Calculated properties

NaBiTe2 (R-3m) was studied in PBE0@PBE, where its computed smallest direct gap equals 2.455 eV.

MgO (+2.25% shear, axes [001] and [110]) was studied in HSE06@PBE, where its computed smallest direct gap equals 6.380 eV. When unstrained MgO (rock salt, Fm-3m) is measured, the band gap is 7.7 eV.

ordered Ga₀.₅Al₀.₅P₀.₅Sb₀.₅ (Pmm2) (ε_[010] = -1.2%, uniaxial) was studied in PBEsol, where its computed smallest direct gap equals 0.290 eV.

Within WC, wurtzite ZnSe is found to have a computed smallest direct gap of 1.381 eV. Measurements on ZnSe (P63mc) find a band gap of 2.8 eV (wurtzite, 300 K, direct).

MgZnSe2 (P3m1) (-1.5% biaxial strain in the (0001) plane, other dimensions held) was studied in HSE06@PBE, where its computed smallest direct gap equals 2.770 eV.

Within GW (G0W0@PBE), PbTiO3 (P4mm) (+1% biaxial strain in the (001) plane) is found to have a computed smallest direct gap of 3.702 eV.

Within GW (G0W0@PBE), Al2AsSb (P-4m2) (+1.5% biaxial strain in the (001) plane) is found to have a computed smallest direct gap of 1.212 eV.

Within HSE06@PBE, InBr (Cmcm) (lattice parameters set to InI values) is found to have a computed smallest direct gap of 2.021 eV. Experiment gives unstrained InBr (Cmcm) a smallest direct gap of 2.33 eV (2 K, polarised reflection).

Within HSE06@PBE, rock-salt AgBr (Fm-3m) is found to have a computed smallest direct gap of 3.834 eV. In experiments on AgBr (phase not stated), the smallest direct gap is 4.44 eV (4.2 K, exciton peak plus binding energy, optical absorption).

Within rev-vdW-DF2, SnKP (P6₃mc) (lattice parameters set to KSnAs values) is found to have a computed smallest direct gap of 0.622 eV.

Within HSE03, a sheet of Mo2SeS3 (+0.8% biaxial strain in its plane) is found to have a computed smallest direct gap of 2.071 eV.

InAl2NAs2 (I-4m2) was studied in HSE06, where its computed smallest direct gap equals 0.415 eV.

the rhombohedral NbNaO₃(112̄0) surface (R3c) (film thickness 8.2 Å) was studied in PBEsol, where its computed smallest direct gap equals 2.828 eV. In experiments on bulk NbNaO3 (Pbcm), the smallest direct gap is 4.45 eV (295 K, spectroscopic ellipsometry).

CuAu-ordered Ga₀.₅Al₀.₅As (uniaxial strain ∥ [001]: -3.6%, transverse dimensions constant) was studied in GW (G0W0@PBE), where its computed smallest direct gap equals 1.719 eV.

AlBP₂ (P4̄m2) (under biaxial strain of -2.25% in the (110) plane, other dimensions fixed) was studied in TASK, where its computed smallest direct gap equals 1.034 eV.

Within WC, CdAs₂O₆ (P3̄1m) is found to have a computed smallest direct gap of 2.473 eV.

Within PBEsol, ZrCO₄ (I4₁/amd) (lattice parameters set to ZrSiO₄ values) is found to have a computed smallest direct gap of 3.638 eV.

Within PBEsol, SrSe (Fm3̄m) (lattice parameters set to SrS values) is found to have a computed smallest direct gap of 2.347 eV. In experiments on unstrained SrSe (NaCl type, Fm-3m), the smallest direct gap is 4.47 eV (single crystal, 2 K, direct gap at X point).

Within HSE06@PBE, Ba₂GeO₄ (I4/mmm) (lattice parameters set to Ba₂SnO₄ values) is found to have a computed smallest direct gap of 3.826 eV.

Within B3LYP, ZnO (under an applied pressure of 8 GPa) is found to have a computed smallest direct gap of 3.015 eV. As measured, ZnO (P63mc) at ambient pressure has a band gap of 3.2 eV (300 K).

Within r2SCAN, the NbSiC₂(112̄0) surface (P3m1) (film thickness 4.8 Å) is found to have a computed smallest direct gap of 0.448 eV.

Sr2PdO3 (Immm) was studied in PBEsol, where its computed smallest direct gap equals 0.531 eV.

half-Heusler NiYSb (under biaxial strain of +3.6% in the (001) plane, other dimensions fixed) was studied in WC (remark: doubtful: the gap is so narrow that the bands may be crossed or inverted), where its computed smallest direct gap equals 1.021 eV.

Within LDA, the (110) surface of SnS (Pnma) (9.4 Å film) is found to have a computed smallest direct gap of 0.670 eV. Experimentally, bulk SnS (orthorhombic, Pnma) has a smallest direct gap of 1.3 eV (bulk).

dolomite-type SrB₂SnO₆ (R3̄) was studied in LDA, where its computed smallest direct gap equals 4.149 eV.

the ordered Sn₀.₅Si₀.₅O₂(100) surface (P4̄2₁m) (film thickness 9.1 Å) was studied in RPBE, where its computed smallest direct gap equals 1.765 eV.

Within HSE06@PBE, cristobalite-type BPO₄ ((110) in-plane biaxial strain of +1.5%) is found to have a computed smallest direct gap of 9.585 eV.

The (001) surface of rock-salt NaF (Fm-3m) (7.0 Å film) was studied in rSCAN, where its computed smallest direct gap equals 6.453 eV. When bulk NaF (Fm-3m) is measured, the band gap is 11.5 eV (approximate value).

Within SCAN, GeSi₂O₆ (C222) (ε_[001] = +3%, uniaxial) is found to have a computed smallest direct gap of 5.129 eV.

Within LDA, antifluorite K₂Se (Fm3̄m) (under an applied pressure of 3 GPa) is found to have a computed smallest direct gap of 2.768 eV.

the ordered Mg₀.₂₅Cd₀.₂₅Zn₀.₅O(112̄0) surface (P3m1) (film thickness 8.3 Å) was studied in PBEsol, where its computed smallest direct gap equals 1.138 eV.

Within HSE06@PBE, Bi₂O₂S (I4/mmm) is found to have a computed smallest direct gap of 2.303 eV.